DFT results

HSE gives SrRuIrO6 [P312] a computed band gap of 1.69 eV.

HSE gives rubidium magnesium thorium telluride (Rb2MgThTe4) [P2/m] a computed band gap of 1.83 eV.

HSE gives KRaAmWO6 [F-43m] a computed band gap of 2.18 eV.

HSE gives molybdenum selenide (MoSe2) [P-6m2] a computed band gap of 1.80 eV. In the lab, MoSe2 (P-6m2) shows an optical gap of 1.57 eV (film, 1 layer, 300 K, micro-photoluminescence).

HSE predicts that Sr6YCr(BO3)6 [R-3] has a computed band gap of 5.37 eV.

HSE gives Sn4OSe3 [Pmn21] a computed band gap of 0.88 eV.

GW (G0W0 from r2SCAN) predicts that calcium ferrite-type MgAl2O4 [Pnma] has a computed band gap of 8.73 eV.

HSE gives hafnium palladium copper silicide (HfPdCuSi2) [I-4m2] a computed band gap of 0.00 eV.

HSE gives C5H5N3OS [P21/c] a computed band gap of 4.20 eV.

HSE gives rubidium thorium molybdenum oxide (Rb2ThMo3O12) [C2/c] a computed band gap of 5.04 eV.

HSE predicts that barium strontium magnesium silicide (BaSrMg2Si2) [P4mm] has a computed band gap of 0.00 eV.

r2SCAN+D4 gives CdI2-type CoBr2 a computed band gap of 1.50 eV. Experimentally, CoBr2 (P-3m1) has a band gap of 3.0 eV (film, 1 layer, scanning tunnelling spectroscopy).

HSE predicts that zinc hafnium chloride (ZnHfCl6) [P-31c] has a computed band gap of 5.11 eV.

HSE gives the (11-20) surface of Ru3Pt2Ni [P3m1] (6.8 Å film) a computed band gap of 0.00 eV.

r²SCAN gives the Ba-Ag-Au compound Ba2AgAu2 [P4/mbm] a computed band gap of 0.00 eV.

r²SCAN predicts that Sm3Si6N11 [P4bm] (remark: 4f levels left out) has a computed band gap of 3.44 eV.

HSE gives BaZnSbH [P4/nmm] a computed band gap of 0.00 eV.

DFT-LDA predicts that the Li-Nb-Pt-Zn compound LiNbPtZn [F-43m] has a computed band gap of 0.32 eV.

r²SCAN predicts that lithium chromium oxide (Li2Cr2O7) [C2/c] has a computed band gap of 2.63 eV.

r2SCAN+rVV10 gives cesium gold bismuth phosphide (Cs4Au2BiP) [Amm2] a computed band gap of 1.13 eV.

r²SCAN predicts that KHfON [Pca2_1] has a computed band gap of 3.56 eV.

GW (G0W0 from r2SCAN) gives molybdenum oxide (MoO3) [R3c] a computed band gap of 3.95 eV. When MoO3 (orthorhombic alpha-MoO3, Pnma) is measured, the band gap is 3.2 eV.

r²SCAN gives Fe16SiC4 [C2/m] a computed band gap of 0.00 eV.

HSE predicts that bismuth hafnium chloride (BiHfCl7) [Pmc2_1] has a computed band gap of 2.98 eV.